DFT results

According to HSE06 hybrid DFT, GeC (#156) has a calculated minimum direct energy gap of 4.329 eV. At the DFT-LDA level, MgZn2S3 (#156) (biaxial ε∥ = +0.5%, (0001) plane) shows a calculated minimum direct energy gap of 2.475 eV. At the N12 level, ordered BaSe0.25Te0.75 (#65) (biaxial ε∥ = +0.8%, (001) plane) shows a calculated minimum direct energy gap of 1.637 eV. At the HSE06 hybrid DFT level, RbKCu2C4 (#115) (external pressure of 6 GPa) shows a calculated minimum direct energy gap of 2.740 eV and a directionally averaged hole effective mass (harmonic mean) of 2.757 m_e. According to evGW@r2SCAN, BaSr5Si2O10 (#42) (biaxially strained by -3.6% in the (001) plane, cell otherwise fixed) has a calculated minimum direct energy gap of 6.379 eV. At the PBEsol+D3 level, 4H-SnS2 (#186) (external pressure of 4 GPa) shows a calculated minimum direct energy gap of 1.361 eV. Experiment gives SnS2 (CdI2 type, P-3m1) at ambient pressure a smallest direct gap of 2.88 eV (single crystal, forbidden direct transitions, optical absorption). According to rVV10, Al2S2BrI (#25) has a calculated minimum direct energy gap of 1.724 eV. At the DD-PBE0 level, GaGeO3 (#162) (uniaxial ε_[11-20] = -3.6%, ε⊥ = 0) shows a calculated minimum direct energy gap of 5.495 eV. At the HSE12 level, In4BP5 (#160) (remark: doubtful) shows a calculated minimum direct energy gap of 0.593 eV. According to HSE06 hybrid DFT, Sn3Br2I4 (#164) has a calculated minimum direct energy gap of 2.246 eV. According to HSE06 hybrid DFT, InAsO4 (#88) has a calculated minimum direct energy gap of 3.529 eV. According to DFT (PBEsol), Al4P2AsSb(11-20) surface (#156) (8.0 Å thick film) has a calculated minimum direct energy gap of 1.185 eV. According to HSE06+D3(BJ), a sheet of Ge3As2P (#12) (1L) has a calculated minimum direct energy gap of 2.395 eV and a directionally averaged hole effective mass (harmonic mean) of 1.266 m_e. At the HSE06 hybrid DFT level, Cu2HgSnSe2S2 (#42) shows a calculated minimum direct energy gap of 0.571 eV. At the HSE06 hybrid DFT level, beta-HfMo2O8 (C2/c) (-1.5% uniaxial strain along [100]) shows a calculated minimum direct energy gap of 4.553 eV, a total energy per atom referenced to zero strain of 0.871 meV/atom and a uniaxial stress (tension positive) of -1.380 GPa. At the DFT-LDA level, ordered Sn0.5Ge0.5Te (#8) shows a calculated minimum direct energy gap of 0.235 eV. According to evGW0@PBEsol, YAuS2 (R-3m) has a calculated minimum direct energy gap of 3.790 eV. According to MS0, C3H6N8 (#2) (biaxial ε∥ = +1%, (001) plane) has a calculated minimum direct energy gap of 4.624 eV. At the r2SCAN meta-GGA level, CaLiSeF (P4/nmm) (on the lattice of SrLiSeF) shows a calculated minimum direct energy gap of 3.478 eV. According to B1WC, Mg2ZnCdTe4 (Pm) (+2.4% biaxial strain in the (001) plane) has a calculated minimum direct energy gap of 2.108 eV. According to DFT (PBEsol), BaHgSe2 (#38) has a calculated minimum direct energy gap of 1.277 eV. As measured, BaHgSe2 (Pmc21) has a band gap of 1.56 eV (optical diffuse reflectance spectroscopy). According to WC, zinc-blende CdSe (biaxial ε∥ = -1.5%, (111) plane) has a calculated minimum direct energy gap of 0.570 eV. As measured, unstrained CdSe (sphalerite, F-43m) has a band gap of 1.7 eV (300 K, direct). According to HSE06 hybrid DFT, Zn2SiO4 phase III has a calculated minimum direct energy gap of 4.709 eV. Experiment gives Zn2SiO4 (willemite, R-3) a band gap of 5.4 eV. At the DFT (PBEsol) level, 2H-CuAlO2 (-4.5% strain applied along the [1-100] axis) shows a calculated minimum direct energy gap of 2.316 eV. At the rev-vdW-DF2 level, InSnS3 (C2/m) (on the lattice of InGeS3) shows a calculated minimum direct energy gap of 0.957 eV. At the HSE06+D3 level, Kr (#194) shows a calculated minimum direct energy gap of 8.647 eV and an energy relative to fcc of -0.06 meV/atom. Measurements on Kr (solid, Fm-3m) find a band gap of 11.62 eV (4.2 K, exciton absorption series limit). At the HSE06+D3 level, AuH4WNTe4 (#82) (same cell size and shape as AgH4WNTe4) shows a calculated minimum direct energy gap of 1.305 eV. According to HSE06 hybrid DFT, AuInTe2 (#1) (biaxial ε∥ = +1.6%, (001) plane) has a calculated minimum direct energy gap of 1.574 eV, a total energy per atom referenced to zero strain of 2.679 meV/atom and an average in-plane stress (σxx + σyy)/2 (tensile > 0) of 0.778 GPa. According to PBE0-1/3, AgRhSnS4 (#74) has a calculated minimum direct energy gap of 3.167 eV. At the optB88-vdW level, ZnCd2C3N6 (#12) shows a calculated minimum direct energy gap of 2.358 eV. According to HSE06 hybrid DFT, AgI3 (#166) (external pressure of 6 GPa) has a calculated minimum direct energy gap of 0.401 eV. According to HSE06 hybrid DFT, Al6N5As (#146) has a calculated minimum direct energy gap of 3.237 eV and a directionally averaged hole effective mass (harmonic mean) of 0.862 m_e.